Zn$_{2}$OS (I-42d); DFT-r2SCAN; shear modulus 39 GPa; Young's modulus of elasticity 104 GPa
RuO$_{2}$(100) [P4$_{2}$/mnm] on top of CaO(100) [Fm-3m]; r²SCAN+rVV10 with HSE06 band edges (remark: this method failed a lab check: a barrier's change between two metals on one substrate); electron Schottky barrier 4.48 eV; hole Schottky barrier 0.836 eV
Al$_{2}$Se$_{4}$O$_{11}$ (Pc), calculated at 600 K; DFT-r2SCAN; lattice thermal conductivity along the a axis 2.1 W/(m·K); lattice thermal conductivity along the b axis 1.8 W/(m·K); phonon thermal conductivity parallel to c 2.2 W/(m·K)
InRhCa$_{2}$Sr (P4/mmm); DFT-r2SCAN; reflectivity for light of wavelength 450 nm 35 %; reflectivity for light of wavelength 550 nm 45 %; reflectivity for light of wavelength 633 nm 44 %; reflectivity for light of wavelength 650 nm 44 %
In$_{2}$Mg$_{3}$Cl$_{8}$ (C2/m); r²SCAN + spin-orbit coupling; VB spin splitting 0.00 meV; spin-splitting parameter α of the valence band 0.00 eV Å; CB spin splitting 0.00 meV; spin-splitting coefficient α for conduction electrons 0.00 eV Å
BaPt2ZnGa (I-4m2); DFT-r2SCAN; imaginary part of the dielectric constant due to interband transitions at 3 eV 12; imaginary part of the dielectric constant due to interband transitions at 5 eV 5.0
SiGe (P63mc), +0.5% biaxial strain in the (10-10) plane; DFT-PBEsol (remark: without LO-TO splitting); highest-frequency Γ mode without LO–TO splitting 403 1/cm; vs experiment: Si0.5Ge0.5 (diamond-type random alloy, Fd-3m): highest zone-centre phonon 490 cm⁻¹ (film, 300 K, Raman scattering)
Ca$_{6}$P$_{3}$N (R-3), calculated at 600 K; r²SCAN+rVV10; lattice component of thermal conductivity (κ$_{l}$) 2.0 W/(m·K); lattice thermal conductivity without isotope scattering 2.0 W/(m·K); κ$_{lat}$ (grain size 100 nm) 1.7 W/(m·K); thermal diffusivity of the lattice 1.3 mm²/s; ρc_v 1.56 MJ/(m³ K); heat-capacity-weighted phonon–phonon linewidth in per cent of frequency 4.3
MgFeSe (P-3m1); DFT (LDA); computed band-gap energy 0.00 eV
Os$_{7}$B$_{3}$ (P6$_{3}$mc); DFT-r2SCAN; incompressibility 366 GPa
Cu2HgGeSe3Te (Amm2); DFT-PBEsol; formation energy -0.19 eV atom⁻¹
Sn$_{2}$AuPdCu$_{2}$ (I4mm), (1+1) SL; optB88-vdW; density of states within about 0.4 eV of the Fermi energy 0.328 states/eV per atom
Ra(110) [Im-3m] on top of Sr$_{2}$SnS$_{4}$(100) [Ama2]; r²SCAN+rVV10 with HSE06 band edges (remark: this method failed a lab check: a barrier's change between two metals on one substrate); electron Schottky barrier 0.81 eV; hole Schottky barrier 2.77 eV
VTiZrN$_{3}$ (P3m1), biaxial ε$_{∥}$ = -1.5%, (11-20) plane; DFT-PBEsol; density of states within about 0.2 eV of the Fermi energy 0.503 states/eV per atom; E$_{strain}$ 8.135 meV per atom; mean biaxial stress (tension positive) -8.791 GPa
FeCr$_{2}$V (F-43m); DFT-r2SCAN; λ at the reflectance dip 400 nm; reflectance at the dip 50 %
Ni$_{3}$Mg (P6$_{3}$/mmc); PBEsol+DMFT; largest local d moment surviving at long times in the paramagnet 0.228 μB; max. instantaneous d moment 0.973 μB; quasiparticle mass enhancement 1/Z 2.021